Computed values

Compound	Symmetry	System	experiment	Theory	Result
K2ZnBr3Cl	#11	-	-	r²SCAN+rVV10	effective mass of holes in the b direction 0.40 m₀; hole eff. mass (a direction) 9.7 m₀; hole effective mass perpendicular to the ab plane 38 m₀
PbSb2O6	P-31m	-1.5% biaxial strain in the (0001) plane	-	DFT-r2SCAN	harmonic mean of the directional hole effective masses 0.655 m₀; strain energy 6.162 meV/atom; average of the two in-plane principal stresses (tension taken as positive) -4.424 GPa
Rb3YPu2Se6 (rubidium yttrium plutonium selenide)	#12	-	-	r²SCAN+rVV10 shifted to the HSE06 gap	long-wavelength refractive index 2.18; ion-clamped dielectric constant 4.74; refractive index at 589 nm 2.28; optical birefringence (λ → ∞) 0.162; optical birefringence at 589 nm 0.227; direct absorption onset at α = 1 μm⁻¹ 2.72 eV
Sr5YO6	C2/m	-	-	DFT-r2SCAN	total magnetic moment per atom 0.00 μB per atom
Al2Ti7O15	C2/m	-	volume 10.13 Å³/atom (diffraction)	DFT-r2SCAN	cell volume per atom 10.4 Å³/atom
SmNiC2	Amm2	-	-	DFT-r2SCAN	electrical resistivity at 300 K 65.1 μΩ-cm
LiBa2Fe2N3 (lithium barium iron nitride)	#15	double counting: fixed, bands: pbesol, kelvin: 600	-	PBEsol+DMFT at 600 K with a fixed double counting, paramagnetic	DMFT gap in the paramagnetic phase 0.0 eV; largest long-lived local moment of the paramagnet along a single axis from dynamical mean-field theory 2.29 μ_B; maximum instantaneous local moment along a single axis (DMFT) 2.599 μ_B
Co-Zn-Ga compound Co2ZnGa	#139	-	-	DFT-r2SCAN	density of states at the Fermi level 0.54 per eV per atom